Calculated properties

[HSE06] Ca1 Cl9 Mn2 Rb3 (P-3m1): calculated band gap = 5.77 eV
[r2SCAN+rVV10 with HSE06 band edges] Cd2 Mg1 Te4 Zn1 (I-4), Te vacancy (V_Te), growth conditions giving the lowest defect formation energy: formation energy with Fermi level in mid gap = 1.83 eV
[r2SCAN+rVV10] film of tetragonal WSi2 (001) on β-Ag2MoO4 (110) (remark: this method failed a lab check: work of separation): work of separation = 2.18 J/m²
[PBEsol] Hf2ZnGa (Fm-3m): formation energy = -0.27 eV per atom
[r2SCAN+DMFT at 600 K with a fixed double counting, paramagnetic] Be3 Co4 Ta1 (P4/mmm): paramagnet's gap by DMFT = 0.0 eV, mass enhancement by DMFT = 1.28, electronic heat capacity coefficient γ by DMFT, per formula unit = 5.9 mJ/(mol K²), largest instantaneous local moment along one axis by DMFT = 1.30 μB, paramagnet's largest lasting local moment along one axis by DMFT = 0.06 μB
[r2SCAN shifted to the HSE06 gap] Ba3 Mg1 O6 Pb2 (P-3m1): refractive index at 589 nm (across c) = 2.27, refractive index at 589 nm (along c) = 2.25
[r2SCAN+rVV10] C12H8CuN4O2 (P2_1): hole mass (along b) = 5.1 m_e, hole mass (along a) = 23 m_e
[r2SCAN + SOC] B2 Ir2 Zn1 (I4/mmm) (remark: The undoped crystal's own electrons and holes change the coefficient by 10 μV/K or more up to 10²¹ per cm³ at 300 K, up to 10²¹ at 600 K and up to 10²¹ at 900 K, and the second set's often at heavier doping and lower temperature too. Those values hang on the overlap, and on giving electrons and holes the same relaxation time. r2SCAN can close a real gap. HSE06 gives these bands no gap): undoped Seebeck coefficient (300 K) = 9 μV/K, undoped Seebeck coefficient (600 K) = 8 μV/K, undoped Seebeck coefficient (900 K) = 7 μV/K
[LDA] Al4 As3 Ga2 P3 (P3m1): volume = 21.2 Å³ per atom
[r2SCAN+rVV10] P21/m Ta2Se3(10-1) on P63mc AlN(11-20) (remark: this method failed a lab check: work of separation): work of separation = 0.42 J/m²
[r2SCAN] As4 Be1 Mg1 Si2 (I-4): mean Bader charge (Mg) = 1.59 e, mean Bader charge (Be) = 1.57 e, mean Bader charge (Si) = 1.29 e, mean Bader charge (As) = -1.44 e
[r2SCANh] delafossite CuAlO2 (R-3m), neutral O vacancy (V_O): change of the net moment by a vacancy = 0.00 μB
[r2SCAN+rVV10] Al1 Au1 Te1 (C2/m): rms displacement along one axis at 0 K (Au) = 0.037 Å, rms displacement along one axis at 0 K (Al) = 0.053 Å, rms displacement along one axis at 0 K (Te) = 0.040 Å
[r2SCAN] Ni1 P2 Rh1 Sr1 (I-4m2): absorption of a small sphere in water (400 to 700 nm) = 26 μm²/μm³, absorption of a small sphere in water (700 to 1350 nm) = 9.2 μm²/μm³
[r2SCAN] O8 Sn1 Sr1 V2 (C2/c): rms displacement at 298 K (V, a) = 0.088 Å, rms displacement at 298 K (V, b) = 0.069 Å, rms displacement at 298 K (V, c) = 0.085 Å, rms displacement at 298 K (O, a) = 0.109 Å, rms displacement at 298 K (O, b) = 0.103 Å, rms displacement at 298 K (O, c) = 0.113 Å
[r2SCAN] Co2 Ir1 (Immm): field gradient Vzz (Co) = -1.82 ×10²¹ V/m², quadrupole coupling size (Co) = 18.5 MHz, highest NQR line (Co) = 3.94 MHz
[r2SCAN+U] Ca2VO3 (Immm): formation energy = -2.88 eV per atom
[r2SCAN] Al8 Cu4 Dy1 (I4/mmm): highest mode slope = 5.9 cm-1/GPa, highest mode Gruneisen parameter = 1.74, least Gruneisen parameter of modes from 50 cm-1 = 1.33, bulk modulus = 114 GPa
[r2SCAN+rVV10] C14H10N2O5 (P21): energy above hull = 314 meV/atom, cohesive energy = 5.24 eV/atom, density = 1.62 g/cm³
[HLE16] Al1 Nb1 O4 (F-43m), neutral Nb vacancy (V_Nb), cell size N_atoms = 24: net spin moment of the cell = 5 μB, largest spin moment on one atom = 1.064 μB
[r2SCAN + SOC] Ba1 O7 Si2 Zn2 (Cmcm): valence spin splitting = 0.00 meV, valence spin splitting coefficient α = 0.00 eV Å, conduction spin splitting = 0.00 meV, conduction spin splitting coefficient α = 0.00 eV Å
[HSE06] Co2 Sn3 (P6_3/mmc): density of states within about 0.2 eV of the Fermi level = 0.382 states/eV per atom
[r2SCAN + SOC] BaAgBiTe3 (P21/m) (remark: The undoped crystal's own electrons and holes change the coefficient by 10 μV/K or more up to 10¹⁸ per cm³ at 300 K, up to 10¹⁹ at 600 K and up to 10²⁰ at 900 K, and the second set's often at heavier doping and lower temperature too. Those values, of which some even have their sign reversed, hang on the gap, and on giving electrons and holes the same relaxation time. r2SCAN usually makes a gap too narrow. HSE06 gives these bands a gap of 0.54 eV): undoped conductivity over relaxation time (third, 300 K) = 0.00021 ×10¹⁸ per Ω m s, undoped conductivity over relaxation time (third, 600 K) = 0.0094 ×10¹⁸ per Ω m s
[r2SCAN] Hf3 Mg1 N4 (I4/mmm): spin polarisation of the current, negative for the minority spin = 0.00 %, lowest plasma frequency of any direction = 4.54 eV, highest plasma frequency of any direction = 6.74 eV, resistivity times mean free path = 12.5 10⁻¹⁶ Ω m², resistivity times mean free path, along the best axis = 10.6 10⁻¹⁶ Ω m², resistivity times mean free path, along the worst axis = 19.8 10⁻¹⁶ Ω m²
[r2SCAN+U] Na2Co(SeO4)2·2H2O (P-1): field gradient Vzz (Na) = -0.88 ×10²¹ V/m², field gradient's asymmetry (Na) = 0.61, quadrupole coupling size (Na) = 2.22 MHz, highest NQR line (Na) = 1.18 MHz, field gradient Vzz (Co) = 10.0 ×10²¹ V/m², field gradient's asymmetry (Co) = 0.78
[r2SCAN] Ga5 Mg1 O8 (F-43m): volume = 10.6 Å³ per atom
[SOGGA] Hg1 Ni1 Sn2 Y1 (I-4m2): lowest optical phonon at the zone centre (negative if imaginary) = -36.80 cm⁻¹
[r2SCAN, corrected for spin-orbit coupling] Heusler Ni2HfAl (Fm-3m): formation energy = -0.64 eV per atom; vs lab value: formation enthalpy -232.8 kJ/mol (high-temperature direct synthesis calorimetry)
[PBEsol] As1 Bi1 Pb2 Sb2 Zn2 (P1): formation energy = 0.10 eV per atom
[r2SCAN] As1 Sc4 Te3 (Cmmm): highest phonon energy = 32 meV
[r2SCAN] Na2 O4 Se1 (Fddd), for T = 300 K: lattice thermal conductivity (a) = 1.6 W/(m K), lattice thermal conductivity (b) = 1.7 W/(m K), lattice thermal conductivity (c) = 2.0 W/(m K)
[r2SCAN+rVV10] film of hexagonal BaAg5 (0001) on cubic C (111): shortest distance across = 2.23 Å